r2SCAN+rVV10, harmonic gives hexagonal Hf1 Te1 (space group No. 187) (element: Te) a first phonon band gap edge ratio from r2SCAN (upper/lower, 1 when there is no gap) of 1, a ZPVE (r²SCAN) of 25.1 meV per atom, a r²SCAN-calculated S_vib at 298 K of 75.4 J/(mol K), a Te phonon band center from r2SCAN of 150 cm-1, a r²SCAN average force constant of tellurium of 182 N/m and a 1D u_rms(Te) at 0 K (r2SCAN) of 0.0316 Å. PBEsol, quasi-harmonic to first order, at constant pressure, with the electrons' part, if any gives cubic Hg1 Tb1 (space group No. 221) an isobaric heat capacity Cp at 300 K (PBEsol) of 52.0 J/(mol K). r2SCAN, harmonic, at constant volume predicts that trigonal Li1 N2 Y1 Zn1 (space group No. 156) (element: Zn) has a CV(298 K) from r2SCAN harmonic phonons of 97.5 J/(mol K). GGA-PBEsol gives tetragonal Pd2 Si2 Y1 (space group No. 139) a lowest optical-branch frequency at the BZ center (negative for an imaginary mode) of 109.8 cm-1, an isotropically averaged linear thermal expansion coefficient (TEC) at 300 K of 10.55 ×10⁻⁶ K⁻¹, a Grüneisen parameter at 300 K of 1.960, a heat capacity at 300 K under constant pressure of 117.40 J/(mol K) and a third-law entropy at 298.15 K of 152.95 J/(mol K). GGA-PBEsol gives cubic Ge1 Li2 Zn1 (space group No. 216) a lowest optical-branch frequency at the BZ center (negative for an imaginary mode) of 170.0 cm-1, an isotropically averaged linear thermal expansion coefficient (TEC) at 300 K of 23.97 ×10⁻⁶ K⁻¹, a Grüneisen parameter at 300 K of 1.508, a heat capacity at 300 K under constant pressure of 91.56 J/(mol K) and a third-law entropy at 298.15 K of 110.00 J/(mol K). GGA-PBEsol predicts that Cl1 Na1 has an isotropically averaged linear thermal expansion coefficient (TEC) at 300 K of 37.75 ×10⁻⁶ K⁻¹, a Grüneisen parameter at 300 K of 1.633, a heat capacity at 300 K under constant pressure of 50.48 J/(mol K) and a third-law entropy at 298.15 K of 71.80 J/(mol K). Experiment gives it a linear thermal expansion coefficient of 40.4 10⁻⁶/K (295 K, compiled room-temperature measurements), a Grüneisen parameter of 1.62 (298.15 K, thermodynamic), a heat capacity of 50.5 J/(mol K) (298 K) and a standard entropy of 17.2 cal/(mol K) (298 K, heat capacity integration). PBEsol, harmonic predicts that triclinic Al2 H8 Mg1 (space group No. 1) has a zero-point vibrational energy calculated with PBEsol of 154.9 meV per atom, a S_vib (298 K, PBEsol) of 107 J/(mol K) and a vibrational heat capacity at 298 K from PBEsol harmonic phonon calculations of 114 J/(mol K). In the lab, Al2 H8 Mg1 (P-3m1) shows a heat capacity of 136 J/(mol K) (298 K, Calvet microcalorimetry). GGA-PBEsol predicts that orthorhombic Ni4 Sc1 Si4 Zr1 (space group No. 65) has an isotropically averaged linear thermal expansion coefficient (TEC) at 300 K of 8.930 ×10⁻⁶ K⁻¹, a Grüneisen parameter at 300 K of 1.678, a heat capacity at 300 K under constant pressure of 223.6 J/(mol K) and a third-law entropy at 298.15 K of 242.8 J/(mol K). r2SCAN+rVV10, harmonic gives rhombohedral Na1 Sb2 Sn2 (space group No. 166) a first phonon band gap edge ratio from r2SCAN (upper/lower, 1 when there is no gap) of 1.41, a ZPVE (r²SCAN) of 19.1 meV per atom and a r²SCAN-calculated S_vib at 298 K of 236.5 J/(mol K). PBEsol, harmonic predicts that Ba2AuBi (space group Fm-3m) (element: Au) has a PBEsol first phonon gap edge ratio (upper/lower, 1 if gapless) of 1, a zero-point vibrational energy calculated with PBEsol of 11.0 meV per atom, a S_vib (298 K, PBEsol) of 236.8 J/(mol K), a mean vibration frequency ⟨ω⟩ of gold atoms with the PBEsol functional of 29 cm-1, an average force constant of the Au atoms from DFT-PBEsol of 10 N/m and a one-dimensional root mean square displacement of gold atoms at 0 K (PBEsol) of 0.0554 Å. harmonic phonons (r2SCAN+rVV10, with PBE+U's Born charges) gives KNiAlF6 (space group P312) (element: F) a first phonon band gap edge ratio from r2SCAN (upper/lower, 1 when there is no gap) of 1.08, a ZPVE (r²SCAN) of 58.0 meV per atom, a r²SCAN-calculated S_vib at 298 K of 200.7 J/(mol K), a CV(298 K) from r2SCAN harmonic phonons of 180.9 J/(mol K), a F phonon band center from r2SCAN of 328 cm-1 and a 1D u_rms(F) at 298 K (r2SCAN) of 0.124 Å. PBEsol, quasi-harmonic to first order, at constant pressure, with the electrons' part, if any gives cubic Be1 F8 Na12 Te3 (space group No. 217) an isobaric heat capacity Cp at 300 K (PBEsol) of 569 J/(mol K).